First-principles data

| compound | symmetry | case | expt. | functional | remark | V/N [Å^3/atom] |
|---|---|---|---|---|---|---|
| Au$_{2}$Ca$_{2}$PSb | P3m1 | P = 4 GPa | - | HSE06 hybrid DFT | - | 21.8 |
| rock salt YN | Fm$\bar{3}$m | - | volume = 14.50 Å³/atom (diffraction) | r2SCAN+rVV10 | - | 14.6 |
| In3AlS6 | Cm | at 4 GPa | - | HSE06+D3 | - | 20.7 |
| Sn$_{3}$SSe$_{2}$Te$_{3}$ | P3m1 | - | - | DFT-LDA | doubtful: it relaxed to a cell whose proportions differ from the given one's by over 8% | 26.3 |
| WMo$_{2}$Se$_{6}$ | Cm | P = 1.5 GPa | - | HSE06+D3 | - | 19.4 |
| W$_{2}$CrV$_{3}$ | Amm2 | - | - | r2SCAN meta-GGA | - | 13.7 |
| Ta$_{2}$LiNaO$_{6}$ | R3 | 1:1 superlattice | - | SCAN | - | 11.2 |
| Rb2Ag2HfTe4 | C2/m | -1% biaxial strain in the (001) plane | - | DFT (PBEsol) | - | 30.2 |
| La5YSc2O12 | P1 | - | - | MACE-MPA-0 (machine-learned potential) | - | 16.3 |
| Pd$_{3}$CoMn$_{4}$ | Im$\bar{3}$m | - | - | r2SCAN meta-GGA | - | 14.3 |
| C$_{16}$H$_{18}$O$_{2}$ | P2$_{1}$/c | - | - | r2SCAN+rVV10 | - | 8.5 |
| Zn$_{2}$Mg$_{3}$O$_{5}$ | Immm | - | - | r2SCAN meta-GGA | - | 9.5 |
| Zn$_{5}$SSe$_{4}$ | R3m | - | - | r2SCANh | - | 22.1 |
| TiHf$_{2}$O$_{5}$ | P1 | - | - | r2SCAN+U | - | 12.3 |
| ZnRuNb | P6$_{3}$/mmc | - | - | vdW-DF-cx | - | 14.8 |
| Zn$_{2}$MgTe$_{3}$ | P3m1 | - | - | PET-OMAD-S (machine-learned potential) | - | 29.7 |
| Pd$_{2}$Br$_{6}$Cl | C2/c | - | - | r2SCAN+rVV10 | - | 27.6 |
| MgCaSrSi$_{7}$ | P$\bar{4}$m2 | - | - | DFT (PBEsol) | - | 19.6 |
| SiCl$_{2}$ | Pnma | - | SiCl2 (C2/c): volume = 30.35 Å³/atom (293 K, diffraction) | r2SCAN+rVV10 | - | 27.2 |
| Al$_{7}$InAs$_{7}$P | Cm | - | - | GFN1-xTB (tight binding) | - | 22.1 |
| Mn3B | Pnma | - | - | r2SCAN meta-GGA | - | 10.8 |
| CdCaO$_{2}$ | P4/mmm | - | - | r2SCAN meta-GGA | - | 13.3 |
| Nb$_{3}$N$_{2}$ | P$\bar{3}$1m | - | - | r2SCAN meta-GGA | - | 12.4 |
| Au$_{2}$HgGeSeS$_{3}$ | Cm | - | - | HSE06 hybrid DFT | - | 25.5 |
| Mo$_{3}$TiS$_{6}$Te$_{2}$ | P3m1 | biaxial ε$_{∥}$ = -1.6%, (0001) plane | - | rev-vdW-DF2 | - | 19.2 |
| Cs$_{2}$Te$_{3}$ | Pnma | - | - | HSEsol | - | 43.3 |
| BaMn$_{3}$P$_{3}$O$_{12}$ | Imma | - | volume = 12.76 Å³/atom (296 K, diffraction) | r2SCAN+U | - | 12.9 |
| AlH$_{5}$C$_{6}$OCl$_{2}$ | P$\bar{1}$ | - | volume = 12.94 Å³/atom (120 K, diffraction) | r2SCAN+rVV10 | - | 12.6 |
| InAlB$_{4}$ | Pmma | 2:2 superlattice | - | r2SCAN meta-GGA | - | 10.1 |
| Cs4Np3Si4O17 | C2/m | - | - | r2SCAN meta-GGA | - | 17.7 |
| Al$_{2}$SrC$_{2}$ | P$\bar{3}$m1 | biaxial ε$_{∥}$ = +0.8%, (0001) plane | - | r2SCAN meta-GGA | - | 14.3 |
| AgK$_{2}$Br$_{7}$ | I4/mmm | - | - | r2SCAN meta-GGA | - | 35.5 |